Simulation summary

In experiments on Co2TiSn (Fm-3m), the ordered moment is 1.03 μB (for Co, Moment per Co).
Task: estimate the HSE06 hybrid DFT result for Heusler Co2TiSn [Fm-3m].
Answer: Co spin moment 1.56 Bohr magnetons and Ti spin moment 0.61 Bohr magnetons